DFT results

tetragonal KMgBi (P4/nmm) by QSGW with the vertex → band gap by QSGW with the vertex 1.41 eV, least direct gap by QSGW with the vertex 1.41 eV; vs expt.: band gap 0.02 eV (single crystal, 5.2 K, scanning tunnelling spectroscopy)
tetragonal SnGe₉ (I4̄) by QSGW with the vertex → band gap by QSGW with the vertex 0.69 eV, least direct gap by QSGW with the vertex 0.72 eV; vs expt.: Ge0.9Sn0.1 (alloy, Fd-3m): smallest direct gap 0.53 eV (film, 59 nm, 82 K, photovoltage spectroscopy)